Simulation summary

formula	space group	expt.	functional	atomic volume [Å^3/atom]
KCuSe	P63/mmc	volume 24.06 Å³/atom (diffraction)	HSE06	24.6